{"compound": "Y2TiPt3Si4", "space_group": "#115", "method": "r2SCAN", "convex hull distance ΔE_hull [meV per atom]": 29, "E_coh [eV/atom]": 5.97, "D(EF) [per eV per atom]": 0.32, "Sommerfeld parameter γ from the bare DOS at EF [mJ/(mol K²)]": 7.4, "ρ_calc [g/cm3]": 8.79, "formation energy per atom including spin-orbit coupling [eV/atom]": -1.101}
{"compound": "Mn10Ge3Si3", "space_group": "#189", "method": "r²SCAN, harmonic, at constant volume", "constant-volume heat capacity at 298 K (r2SCAN, harmonic approximation) [J/(mol K)]": 360}
{"compound": "V2Pt3S4Se6", "space_group": "#156", "system": "+1.5% biaxial strain in the (0001) plane", "method": "PBEsol+DMFT", "γ [mJ/(mol K²)]": 135.51}
{"compound": "hcp Co", "method": "r2SCAN", "V(300 K) [A^3/atom]": 10.79, "mass density at 300 K [g/cm3]": 9.07, "bulk modulus K0 in the static approximation [GPa]": 229, "bulk modulus at 0 K [GPa]": 223, "bulk modulus at 300 K [GPa]": 214, "heat capacity at constant pressure (T = 300 K) [J/(mol K)]": 24.6, "expt.": "volume = 11.07 Å³/atom (diffraction), density = 8.8 g/cm³ (hcp, 298 K), bulk modulus = 190 GPa (hcp, polycrystal), heat capacity = 24.8 J/(mol K) (298.15 K, evaluated compilation)"}
{"compound": "MoAu3", "space_group": "#59", "method": "PBEsol+DMFT", "γ [mJ/(mol K²)]": 25.732}
{"compound": "Ba3PtSb2", "space_group": "#62", "system": "element: Sb", "method": "PBEsol, harmonic, at constant volume", "isochoric heat capacity at T = 298 K from harmonic lattice dynamics (DFT-PBEsol) [J/(mol K)]": 147.6}
{"compound": "Y2Rh3Ge5", "space_group": "Ibam", "method": "r2SCAN", "convex hull distance ΔE_hull [meV per atom]": 0.0, "E_coh [eV/atom]": 5.23, "D(EF) [per eV per atom]": 0.46, "Sommerfeld parameter γ from the bare DOS at EF [mJ/(mol K²)]": 10.8, "ρ_calc [g/cm3]": 7.96}
{"compound": "CsAg2Hg2F7", "space_group": "I4/mmm", "method": "r2SCAN", "convex hull distance ΔE_hull [meV per atom]": 50, "E_coh [eV/atom]": 2.78, "D(EF) [per eV per atom]": 0.03, "Sommerfeld parameter γ from the bare DOS at EF [mJ/(mol K²)]": 0.7, "ρ_calc [g/cm3]": 6.84, "formation energy per atom including spin-orbit coupling [eV/atom]": -1.646}
{"compound": "Ba2P", "space_group": "#225", "method": "PET-OMAD-S (machine-learned potential)", "minimum optical phonon frequency ω_min at the Γ point (imaginary modes negative) [1/cm]": 92.27, "αV/3 (300 K) [ppm/°C]": 22.64, "Gruneisen gamma at 300 K": 2.150, "Cp(300 K) [J/(mol K)]": 76.02, "entropy at 298.15 K [J/(mol K)]": 139.74}
{"compound": "SrCu6Si4", "space_group": "#187", "method": "r2SCAN", "convex hull distance ΔE_hull [meV per atom]": 129, "E_coh [eV/atom]": 4.11, "D(EF) [per eV per atom]": 0.32, "Sommerfeld parameter γ from the bare DOS at EF [mJ/(mol K²)]": 8.2, "ρ_calc [g/cm3]": 6.12}
{"compound": "SrTiSi2O7", "space_group": "#63", "method": "r2SCAN", "vibrational entropy at 50 K [J/(mol K)]": 12, "vibrational entropy at 100 K [J/(mol K)]": 48, "vibrational entropy at 200 K [J/(mol K)]": 125, "vibrational entropy at 298 K [J/(mol K)]": 191, "vibrational entropy at 600 K [J/(mol K)]": 342, "vibrational entropy at 1000 K [J/(mol K)]": 470}
{"compound": "Ca2IrSi3", "space_group": "Fmmm", "method": "r2SCAN", "convex hull distance ΔE_hull [meV per atom]": 76, "E_coh [eV/atom]": 4.89, "D(EF) [per eV per atom]": 0.47, "Sommerfeld parameter γ from the bare DOS at EF [mJ/(mol K²)]": 6.60, "ρ_calc [g/cm3]": 4.73, "formation energy per atom including spin-orbit coupling [eV/atom]": -0.669}
{"compound": "ZnTeO4", "space_group": "#14", "system": "element: Te", "method": "r²SCAN+rVV10, harmonic", "edge wavenumber ratio ν_high/ν_low for the first gap in the r2SCAN lattice vibration spectrum (1 in the absence of a gap)": 1.02, "r2SCAN ZPE [meV per atom]": 70.9, "r2SCAN vibrational entropy at 298 K [J/(mol K)]": 109.8, "r2SCAN Te-projected mean phonon frequency ⟨ω⟩ [1/cm]": 256, "⟨F⟩_Te (r²SCAN) [N/m]": 703, "r2SCAN rms vibrational amplitude of Te per Cartesian direction at 0 K [Å]": 0.0273}
{"compound": "Ca3Pt2", "space_group": "R-3", "method": "r2SCAN", "convex hull distance ΔE_hull [meV per atom]": 0.0, "E_coh [eV/atom]": 4.43, "D(EF) [per eV per atom]": 0.38, "Sommerfeld parameter γ from the bare DOS at EF [mJ/(mol K²)]": 4.45, "ρ_calc [g/cm3]": 6.78, "formation energy per atom including spin-orbit coupling [eV/atom]": -0.861}
{"compound": "MgNiAgIn", "space_group": "#111", "method": "PBEsol+DMFT", "γ [mJ/(mol K²)]": 4.920}
{"compound": "BaPtGeO6", "space_group": "#149", "method": "r2SCAN", "constant-volume heat capacity (Cv, 50 K) [J/(mol K)]": 36.0, "constant-volume heat capacity (Cv, 100 K) [J/(mol K)]": 76.5, "constant-volume heat capacity (Cv, 200 K) [J/(mol K)]": 135.9, "constant-volume heat capacity (Cv, 298 K) [J/(mol K)]": 171.0, "constant-volume heat capacity (Cv, 600 K) [J/(mol K)]": 207.9, "constant-volume heat capacity (Cv, 1000 K) [J/(mol K)]": 217.8}
{"compound": "Ca10Si6F", "space_group": "#121", "method": "r2SCAN", "convex hull distance ΔE_hull [meV per atom]": 6, "E_coh [eV/atom]": 3.81, "D(EF) [per eV per atom]": 0.57, "Sommerfeld parameter γ from the bare DOS at EF [mJ/(mol K²)]": 23.0, "ρ_calc [g/cm3]": 2.29}
{"compound": "CeIr3Si2", "space_group": "#191", "method": "r2SCAN", "convex hull distance ΔE_hull [meV per atom]": 63, "E_coh [eV/atom]": 6.77, "D(EF) [per eV per atom]": 0.62, "Sommerfeld parameter γ from the bare DOS at EF [mJ/(mol K²)]": 8.76, "ρ_calc [g/cm3]": 12.92, "formation energy per atom including spin-orbit coupling [eV/atom]": -0.966}
{"compound": "Ba8Au2P", "space_group": "#12", "method": "r2SCAN", "convex hull distance ΔE_hull [meV per atom]": 54, "E_coh [eV/atom]": 2.96, "D(EF) [per eV per atom]": 0.69, "Sommerfeld parameter γ from the bare DOS at EF [mJ/(mol K²)]": 17.9, "ρ_calc [g/cm3]": 4.57, "formation energy per atom including spin-orbit coupling [eV/atom]": -0.546}
{"compound": "CdS", "space_group": "#59", "method": "r²SCAN+rVV10", "constant-volume heat capacity (Cv, 50 K) [J/(mol K)]": 18.4, "constant-volume heat capacity (Cv, 100 K) [J/(mol K)]": 31.0, "constant-volume heat capacity (Cv, 200 K) [J/(mol K)]": 42.8, "constant-volume heat capacity (Cv, 298 K) [J/(mol K)]": 46.4, "constant-volume heat capacity (Cv, 600 K) [J/(mol K)]": 49.0, "constant-volume heat capacity (Cv, 1000 K) [J/(mol K)]": 49.6, "expt.": "CdS (P63mc): heat capacity = 47.38 J/(mol K) (300 K, handbook value)"}
{"compound": "layered perovskite Sr2MoO4", "space_group": "I4/mmm", "system": "+2.4% shear strain between [110] and [001]", "method": "PBEsol+DMFT", "γ [mJ/(mol K²)]": 11.998, "expt.": "Sr2MoO4 (I4/mmm): Sommerfeld coefficient = 11.97 mJ/(mol K²) (below 10 K, by heat-pulse calorimetry, on a polycrystal)"}
{"compound": "VTiTaC3", "space_group": "#5", "method": "PBEsol+DMFT", "γ [mJ/(mol K²)]": 6.114}
{"compound": "PdAlTe4", "space_group": "#2", "method": "PBEsol+DMFT", "γ [mJ/(mol K²)]": 6.120}
{"compound": "NiO", "space_group": "#131", "method": "PBEsol", "αV/3 (300 K) [ppm/°C]": 5.314, "Gruneisen gamma at 300 K": 1.007, "Cp(300 K) [J/(mol K)]": 37.00, "entropy at 298.15 K [J/(mol K)]": 33.26, "expt.": "NiO (Fm-3m): linear thermal expansion coefficient = 14 10⁻⁶/K, heat capacity = 10.6 cal/(mol K) (298 K), standard entropy = 9.1 cal/(mol K) (298 K, nonstoichiometric compound); NiO (trigonal, R-3m): Grüneisen parameter = 1.391 (single crystal, 296 K, ultrasonic pulse)"}